Computed values

With PBEsol, we obtain for ordered In0.5Ga0.5N (R3m, no. 160) a cell length a of 3.347 Å, a unit-cell parameter c of 16.53 Å, a volumetric mass density of 6.605 g/cm3, an average nearest-neighbor distance of 1.992 Å, a shortest bond length from Ga to its first coordination sphere of 1.922 Å and a maximum first-shell bond length around gallium of 2.023 Å. When unstrained CdS (wurtzite, zincblende) is measured, the hole mass is 0.8 m_e (300 K). Calculations on zinc-blende CdS (-0.75% isotropic strain within the (111) plane) with PBE yield a directionally averaged hole effective mass (harmonic mean) of 0.294 m_e, a strain energy per atom of 1.003 meV per atom and a ⟨σ∥⟩ (tension positive) of -0.722 GPa. Calculations on CaGaSiH (P3m1, no. 156) with HSE06 yield a computed minimum vertical gap between the valence and conduction bands of 1.83 eV. With VASP (PBEsol with hybrid band edges), we obtain for Si–30% Ge alloy with boron doping of 10^18 cm⁻³, grown at 900 °C under a hydrogen partial pressure of 10^−1.5 bar and post-annealed at 725 °C a log₁₀(p/cm⁻³) of 17.95, an acceptor depth of 0.0213 eV and a μ − μ_sat of -0.434 eV. With PET-OMat-S (machine-learned potential), we obtain for RhPtNiAl3 intermetallic (P4mm, no. 99) a lowest q = 0 optical phonon frequency ν_opt (minus sign if imaginary) of 74.66 1/cm. In experiments on Pd3Sn (Pm-3m), the volume is 15.71 Å³/atom (diffraction). Calculations on L12 Pd3Sn (Pm-3m, no. 221) with PBE yield a volume of 16.5 Å³/atom. When BP (F-43m) is measured, the smallest direct gap is 4.25 eV (film, photo- and electroreflectance). With GW (G₀W₀@PBE), we obtain for zinc-blende BP (-0.75% isotropic strain within the (110) plane) a computed minimum direct band gap of 4.246 eV. With r2SCAN, we obtain for Lu2RhIn8 intermetallic (P4/mmm, no. 123) a G of 30.8 GPa and an elastic modulus of 81 GPa. Calculations on RbAuBr3 (C2/m) with r2SCAN+rVV10 yield an electron effective mass for density of states calculations of 1.05 m_e, an effective electron mass mn* in the direction of lowest mass of 0.09 m_e, a vertical energy gap from the conduction band edge to the next band up of 3.35 eV, a m*_DOS,h of 0.83 m_e, a minimum eigenvalue of the hole effective-mass tensor of 0.20 m_e and a largest principal effective mass of holes of 1.56 m_e. With r2SCAN+rVV10, we obtain for a substitutional I impurity at the Te site (site 1 of 2) in Sn2SSeTe2 (P3m1, no. 156) (on 1 of 8 sublattice sites) (remark: doubtful: it includes the strain energy of another functional's geometry) a substitution energy of -0.81 eV. With r2SCAN, we obtain for MoIrBe intermetallic (Pnma, no. 62) a volumetric mass density of 13.07 g/cm3, a cohesion energy of 5.86 eV per atom and an electronic DOS g(EF) of 0.33 per eV per atom. With r2SCAN, we obtain for Na4Zr2Si3O12 (R-3c) a volumetric mass density of 3.39 g/cm3, a decomposition energy ΔEd (compound minus competing phases) of 2 meV per atom and a cohesion energy of 6.02 eV per atom. With r2SCAN, we obtain for the manganese zinc arsenide Mn2ZnAs2 (P4_2/nmc, no. 137) a largest principal effective mass of holes of 3.65 m_e, a splitting between the top two valence bands at the VBM of 0.00 eV, a smallest vertical gap to the next band up among states near the conduction band edge of 0.04 eV and a minimum energy spacing between the highest and second-highest valence bands near the band edge of 0.00 eV. With r2SCAN+rVV10, we obtain for CsNbTe3 (Pnna) a ΔHf of -0.79 eV per atom. With r2SCAN, we obtain for the holmium arsenide HoAs (Fm-3m, no. 225) (remark: 4f moments left out) a net magnetization of 0.00 μ_B/atom. Calculations on the thorium telluride ThTe3 (Cmcm, no. 63) with r2SCAN+rVV10 yield a volume of 31.9 Å³/atom. Calculations on Ni2Hf2SeS3 (P3m1, no. 156) (temperature: 600) with a constant relaxation time in r2SCAN with spin-orbit coupling yield an undoped Seebeck coefficient at 600 K of 62 μV/K. With LDA, we obtain for Mg3BPb (Pm-3m, no. 221) a DOS near EF (about ±0.2 eV) of 0.502 states/eV per atom. Calculations on WGeSi (Fdd2) with LDA yield a DOS near EF (about ±0.2 eV) of 0.389 states/eV per atom. With r2SCAN+rVV10, we obtain for KTl2O2F3 (R-3m, no. 166) a net magnetization of 0.00 μ_B/atom. In the lab, ZnGeAs2 (I-42d) shows a formation enthalpy of -73.2 kJ/mol. With HSE06, we obtain for ZnGeAs2 (P-4m2, no. 115) a ΔHf of -0.20 eV per atom. Calculations on Li2Ni3F12 (R-3) with r2SCAN yield a volumetric mass density of 4.13 g/cm3, a decomposition energy ΔEd (compound minus competing phases) of 28 meV per atom and a cohesion energy of 3.81 eV per atom. Calculations on TlAu2Te2 (I4/mmm) with r2SCAN yield a net magnetization of 0.00 μ_B/atom. With PBEsol, for the best-conducting or the mean polarisation, we obtain for the lithium bismuth antimonide LiBiSb2 (P-3m1, no. 164) (wavelength: 350, thickness: 10) a first plasmon energy Ep (best-conducting or mean polarisation) of 4.66 eV.